{"compound": "vysotskite (palladium monosulfide)", "space_group": "P4₂/m", "system": "nitrogen incorporated on the sulfur sublattice, sublattice concentration 1/16", "method": "PBEsol", "substitution energy [eV]": 3.20}
{"compound": "C₁₈H₂₀CuN₄O₆", "space_group": "P1̄", "method": "r2SCAN+rVV10", "mean Bader charge (N) [e]": -0.96, "mean Bader charge (H) [e]": 0.13, "mean Bader charge (Cu) [e]": 1.15, "mean Bader charge (C) [e]": 0.37, "mean Bader charge (O) [e]": -1.09}
{"compound": "Pt₂PdFe", "space_group": "P4/mmm", "method": "LDA+SOC", "density of states within about 0.2 eV of the Fermi level [states/eV per atom]": 1.210, "largest spin moment on one atom [μB]": 3.065, "largest orbital moment on one atom, in size [μB]": 0.089}
{"compound": "Sn₂Ni₃Ba", "space_group": "P6₃/mmc", "method": "r2SCAN", "interband ε2 (0.5 eV)": 49, "interband ε2 (0.75 eV)": 29, "interband ε2 (1 eV)": 20, "interband ε2 (1.25 eV)": 13, "interband ε2 (1.5 eV)": 12, "interband ε2 (2 eV)": 10}
{"compound": "H₂TeO₄ (metatelluric acid)", "space_group": "Pc", "method": "r2SCAN+rVV10 shifted to the HSE06 gap", "refractive index at 589 nm (at 13° from a)": 1.84, "refractive index at 589 nm (along b)": 1.85, "refractive index at 589 nm (at 11° from c)": 1.89}
{"compound": "TiPSe", "space_group": "Immm", "system": "constrained to the ZrPSe lattice", "method": "r2SCAN", "mean distance to the nearest neighbour [Å]": 2.633, "mean distance from the Ti site to its 8 nearest neighbours [Å]": 2.739}
{"compound": "Zn₉SrBa₂", "space_group": "R3̄m", "method": "r2SCAN", "interband ε2 (0.5 eV)": 72, "interband ε2 (0.75 eV)": 41, "interband ε2 (1 eV)": 28, "interband ε2 (1.25 eV)": 23, "interband ε2 (1.5 eV)": 21, "interband ε2 (2 eV)": 18}
{"compound": "RbClF", "space_group": "I4/mmm", "method": "SevenNet-l3i5 (machine-learned potential)", "energy of formation [eV/atom]": -1.85}
{"compound": "Cs2WS4", "space_group": "Pnma", "expt.": "volume = 33.20 Å³/atom (170 K, diffraction)", "method": "r2SCAN+rVV10", "volume [Å³/atom]": 32.9}
{"compound": "GaFeMnMo", "space_group": "P4̄3m", "method": "PBEsol", "lowest optical phonon at the zone centre (negative if imaginary) [cm⁻¹]": 141.7}
{"compound": "CuFe₃Zr₂", "space_group": "P6₃/mmc", "method": "r2SCAN", "largest spin moment within a sphere [μB]": 2.45, "best other order less best altermagnet [meV per magnetic atom]": -298}
{"compound": "KFr₂At₃", "space_group": "P3̄m1", "method": "r2SCAN+rVV10", "mean electron mass [m_e]": 0.28}
{"compound": "amorphous O₇₅W₂₅", "system": "titanium interstitial, site average, Fermi energy at the valence-band edge, ω-Ti reference", "method": "r2SCAN", "remark": "the same calculation in HSE06 failed its lab check; a learned potential made the glass", "formation energy (charge +4) [eV]": -12.59, "formation energy (charge +3) [eV]": -10.40}
{"compound": "Ni₇O₈", "space_group": "Fm3̄m", "method": "r2SCAN+U", "density [g/cm³]": 6.27, "energy above competing phases [meV/atom]": -15}
{"compound": "PbTiO₃/CaSnO₃ heterostructure, strained to KTaO₃ (001)", "method": "a dielectric-dependent hybrid + SOC", "hole barrier from the first layer into the second [eV]": 1.86, "calculated first layer's gap [eV]": 2.37, "calculated second layer's gap [eV]": 4.83}
{"compound": "antiperovskite K₃OI", "system": "native iodine interstitial, optimal growth conditions for forming the defect", "method": "r2SCAN+rVV10 with HSE06 band edges", "formation energy with Fermi level at valence band top (charge 0) [eV]": 3.51, "formation energy with Fermi level at valence band top (charge -1) [eV]": 4.35}